First-principles data

wurtzite BeO by DFT-r2SCAN → rms displacement along one axis (Be, 0 K) 5.6 pm, rms displacement along one axis (Be, 300 K) 6.3 pm, rms displacement along one axis (O, 0 K) 4.6 pm, rms displacement along one axis (O, 300 K) 5.5 pm
Cs5AuO2Se (No. 123) by DFT-PBEsol (remark: doubtful) → mean electron effective mass 0.95 m_e
ZrPtSi (No. 62) by DFT-r2SCAN → reflectance (450 nm) 47 %, reflectance (550 nm) 49 %, reflectance (633 nm) 55 %, reflectance (650 nm) 55 %
VTe2–monolayer α-In2Se3 (octahedral In down) interface by r²SCAN+rVV10 with HSE06 band edges (remark: this method failed a lab check: a barrier's change between two contacts, against spectra) → electron barrier -0.135 eV, hole barrier 1.67 eV
Pd2B (No. 166) by rev-vdW-DF2 → density 9.69 g/cm³, states at Fermi level 0.268 per eV per atom; vs measured: Pd2B (orthorhombic, Pnnm): density 9.93 g/cm³ (theoretical density from lattice)
Ti5O9 (No. 2) by DFT-r2SCAN → theoretical band gap 0.00 eV
C13H17NO3 (No. 9) by r²SCAN + SOC → r2SCAN gap with the coupling 4.03 eV
InAl3P3Sb (No. 156) by TASK → mean electron effective mass 0.36 m_e
KBe2B3O7 (No. 15) by DFT-r2SCAN → volume 10.7 Å³/atom; vs measured: volume 10.75 Å³/atom (293 K, diffraction)
kesterite-type Cu2ZnGeS4, Pb atom occupying a Ge lattice site (Pb_{Ge}), substituted fraction x = 1/4 by DFT-HSE06 → theoretical widest gap near the Fermi level 0.967 eV, theoretical gap between filled and empty levels 0.967 eV; vs measured: undoped Cu2ZnGeS4 (kesterite, I-4): optical gap 1.85 eV (powder, 298 K, direct-transition Tauc plot, synthesized with 5% sulfur excess, diffuse reflectance)
BaAg2BiSb (No. 129) by r²SCAN+rVV10 → field gradient Vzz (Ba) 3.33 ×10²¹ V/m², field gradient's asymmetry (Ba) 0.00, quadrupole coupling size (Ba) 19.0 MHz, highest NQR line (Ba) 9.51 MHz, field gradient Vzz (Bi) -61.1 ×10²¹ V/m², field gradient's asymmetry (Bi) 0.00
antiperovskite Sc3SnC, (111) facet, half a layer of C termination above Sc3Sn by DFT-r2SCAN → tensile surface stress averaged over directions 0.6 N/m
LaZnAsN (No. 186) by DFT-r2SCAN → field gradient Vzz (La) 17.8 ×10²¹ V/m², field gradient's asymmetry (La) 0.00, quadrupole coupling size (La) 88.7 MHz, highest NQR line (La) 19.0 MHz, field gradient Vzz (Zn) -6.80 ×10²¹ V/m², field gradient's asymmetry (Zn) 0.00
NiGa2S4 (No. 164) by r²SCAN+rVV10 → bulk modulus 46 GPa
V5MnRu6 (No. 65) by r²SCAN + SOC → spin magnetisation 0.50 T
In3Al2P4N (No. 44) by DFT-PBEsol → mean electron effective mass 0.12 m_e
2H-MoS2 (No. 194) by r²SCAN+rVV10 → theoretical least direct gap 1.74 eV
IrGeP (No. 31), 300 K by DFT-r2SCAN → frequency below which heat is carried (50%) 83 cm-1, frequency below which heat is carried (90%) 156 cm-1
Ba2LaAu (No. 99) by DFT-r2SCAN → plasma frequency 2.18 eV, rms Fermi velocity 3.17 ×10⁵ m/s, resistivity times mean free path 36.4 ×10⁻¹⁶ Ω m², lowest plasma frequency 1.37 eV, highest plasma frequency 2.49 eV, resistivity times mean free path along best axis 28.6 ×10⁻¹⁶ Ω m²
YCuF5 (No. 15) by DFT-r2SCAN → net magnetic moment 0.00 μB/atom
Sr2Pd2Au (No. 71) by DFT-r2SCAN → unscreened plasma energy of free electrons 4.14 eV, least unscreened plasma energy over polarisations 3.50 eV, lowest plasmon 6.95 eV, plasmonic quality −ε1/ε2 at 633 nm 0.25, sunlight absorbed by an opaque piece 49 %, daylight through a 10 nm film 43 %
SOCl2 (No. 14) by r²SCAN+rVV10 → quadrupole coupling size (O) 6.07 MHz, highest NQR line (O) 1.78 MHz
Na3Sr2OsO6 (No. 12) by DFT-r2SCAN → energy above hull 32 meV/atom, cohesive energy 4.70 eV/atom, density 5.21 g/cm³, formation energy with spin-orbit coupling -2.041 eV/atom
CaIn2S4 (No. 70), Cd atom occupying an In lattice site (Cd_{In}) by r²SCAN+rVV10, against HSE06's band edges → defect's donor level, below the conduction-band bottom 2.28 eV, defect's acceptor level, above the valence-band top 0.87 eV, defect's deepest level, from the nearer band edge 0.87 eV, peak energy of the acceptor's emission 1.58 eV, defect's classical barrier to capture 0.69 eV